According to r2SCAN, Y₄Cu₃Al (Pmm2, no. 25) has a B/G of 3.98, a vl of 4.13 km s⁻¹, a speed of sound (transverse waves) of 1.79 km s⁻¹, an average acoustic velocity of 2.02 km s⁻¹, a Debye temperature TD of 213 K and a minimum lattice thermal conductivity κ_min of 0.54 W m-1 K-1.
At the PBEsol level, the (101) surface of Mn2Co4Ga2C (I4/mmm) (8.4 Å film) shows a surface formation energy of 2.23 J m-2.
According to r2SCAN, Na₃AgHf₂Se₆ (C2/m, no. 12) has a distance to the convex hull of 19 meV/atom, an energy of cohesion of 4.18 eV per atom, a ρ_calc of 5.96 g/cm^3 and a formation enthalpy with spin-orbit coupling of -1.341 eV per atom.
At the r2SCAN level, BiCdO3 (R3) shows a distance to the convex hull of 22 meV/atom, an energy of cohesion of 3.53 eV per atom, a ρ_calc of 8.51 g/cm^3 and a formation enthalpy with spin-orbit coupling of -1.055 eV per atom.
At the HSE06+SOC level, holes in AgPS₃ (C2/m, no. 12) shows a maximum PF/τ at 300 K of 17 ×10¹⁰ W/(m K² s), a maximum PF/τ at 600 K of 33 ×10¹⁰ W/(m K² s) and a maximum PF/τ at 900 K of 43 ×10¹⁰ W/(m K² s).
According to r²SCAN shifted to the HSE06 gap, GdScGe₂O₇ (C2, no. 5) has a refractive index n for 589 nm light polarised at 9° to the c axis of 1.82, a nb(589 nm) of 1.85 and a principal refractive index at 589 nm (axis close to the bc-plane normal) of 1.87.
At the r2SCAN level, NaP₄N₇ (Pmn2₁, no. 31) shows a nearest-neighbour bond length d(P–N) of 1.58 Å and a nearest-neighbour bond length d(Na–N) of 2.42 Å.
In the lab, MnTe (P63mc) shows a surface ionisation energy of 5 eV (film, UPS work function plus XPS valence-band maximum). According to HSE06, as a correction to r²SCAN+rVV10, the rock-salt manganese telluride(100) surface (remark: about 0.5 eV more on a face of like energy; a learned potential puts a cut that couldn't be used 0.05 J/m² lower) has a surface HSE06 ionization potential of 4.56 eV and a surface HSE06 electron affinity of 3.63 eV.
According to r²SCAN+rVV10, AuAsSe (Cm) has a N(EF) of 0.16 per eV per atom.
At the r2SCAN level, La₂RhPt (Amm2, no. 38) shows a shear modulus G of 21.6 GPa, an elastic modulus of 59.7 GPa, a ν of 0.38, a ρ_calc of 9.79 g/cm^3, a K of 85.2 GPa and a universal elastic anisotropy (AU) of 1.2.
When Sb (R-3m) is measured, the shear modulus is 20.6 GPa, the Young's modulus is 77.9 GPa (as-cast) and the bulk modulus is 38 GPa (adiabatic, ultrasonics). When Sb (antimony, A7 (arsenic type), R-3m) is measured, the density is 6.7 g/cm³. When Sb (rhombohedral, R-3m) is measured, the Poisson's ratio is 0.33 (polycrystal, derived from measured elastic moduli). At the r²SCAN+rVV10 level, antimony (Cmce, no. 64) shows a shear modulus G of 14.0 GPa, an elastic modulus of 35.3 GPa, a ν of 0.26, a ρ_calc of 6.33 g/cm^3, a K of 21.3 GPa and a universal elastic anisotropy (AU) of 4.7.
According to r2SCAN, MoCr₅Si₂ (P4̄m2, no. 115) has an imaginary dielectric function ε2 (interband only) at 3 eV of 23 and an imaginary dielectric function ε2 (interband only) at 5 eV of 9.9.
According to r²SCAN+SOC, orthorhombic BaSi2 (Pnma) (remark: The undoped crystal's own electrons and holes change the coefficient by 10 μV/K or more up to 10¹⁸ per cm³ at 900 K, and the second set's often at heavier doping and lower temperature too. Those values hang on the gap, and on giving electrons and holes the same relaxation time. r2SCAN usually makes a gap too narrow. HSE06 gives these bands a gap of 1.28 eV) has an a-axis Seebeck coefficient αa (undoped, T = 600 K) of 458 μV/K, an a-axis Seebeck coefficient αa (undoped, T = 900 K) of 296 μV/K, an undoped b-axis Seebeck coefficient at 600 K of -437 μV/K, an undoped b-axis Seebeck coefficient at 900 K of -444 μV/K, an undoped thermopower at 600 K with ∇T along c of -275 μV/K and an undoped thermopower at 900 K with ∇T along c of -295 μV/K.
At the r2SCAN level, CdGaAsS (R3m, no. 160) (T = 600 K) shows an a-axis lattice thermal conductivity of 6.3 W m-1 K-1, a LTC along the b-axis of 6.3 W m-1 K-1 and a κ_lat (c axis) of 5.2 W m-1 K-1.
According to r2SCAN, Y₂NiPt₄Al₃ (P4̄m2, no. 115) has a number of electrons in occupied 4d states per Y atom of 2.0, an EF-referenced center of mass of the occupied Y 4d partial DOS of -2.85 eV, a number of electrons in occupied 3d states per Ni atom of 8.9, an EF-referenced center of mass of the occupied Ni 3d partial DOS of -1.41 eV, a number of electrons in occupied 5d states per Pt atom of 9.0 and an EF-referenced center of mass of the occupied Pt 5d partial DOS of -4.04 eV.
According to r²SCAN+SOC, conduction-band electrons in Ba₂ScSbO₆ (Fm3̄m, no. 225) has a S (600 K, doping 1e+18 cm⁻³) of -610 μV/K, a S (600 K, doping 1e+19 cm⁻³) of -412 μV/K, a S (600 K, doping 1e+20 cm⁻³) of -221 μV/K and a S (600 K, doping 1e+21 cm⁻³) of -75 μV/K.